Simulation summary

rock-salt RbBr (space group Fm$\bar{3}$m) by DFT (PBEsol) => Hill-averaged Poisson ratio 0.286, isotropic aggregate V$_{P}$ 2.603 km/s, transverse sound velocity v$_{t}$ of the polycrystalline aggregate 1.424 km/s, Debye temperature derived from elastic moduli 138.2 K; vs expt.: Poisson's ratio = 0.298 (rock salt, single crystal, 295 K, Hill average of single-crystal constants, ultrasonic pulse), longitudinal speed of sound = 2.58 km/s (B1, polycrystal), transverse speed of sound = 1.37 km/s (B1, polycrystal), Debye temperature = 131 K (calorimetric, low-temperature limit)
cubic NaAg$_{2}$ (space group Fd$\bar{3}$m) by DFT (PBEsol) => Hill-averaged Poisson ratio 0.292, isotropic aggregate V$_{P}$ 3.822 km/s, transverse sound velocity v$_{t}$ of the polycrystalline aggregate 2.071 km/s, Debye temperature derived from elastic moduli 252.9 K; vs expt.: Debye temperature = 233 K (polycrystal, calorimetric, low-temperature heat capacity)
elpasolite Cs2NaYF6 (space group Fm-3m) by DFT (PBEsol) => Hill-averaged Poisson ratio 0.270, isotropic aggregate V$_{P}$ 3.750 km/s, transverse sound velocity v$_{t}$ of the polycrystalline aggregate 2.104 km/s, Debye temperature derived from elastic moduli 265.0 K
antifluorite potassium hexachloroplatinate by DFT (PBEsol) => Hill-averaged Poisson ratio 0.276, isotropic aggregate V$_{P}$ 2.773 km/s, transverse sound velocity v$_{t}$ of the polycrystalline aggregate 1.542 km/s, Debye temperature derived from elastic moduli 173.8 K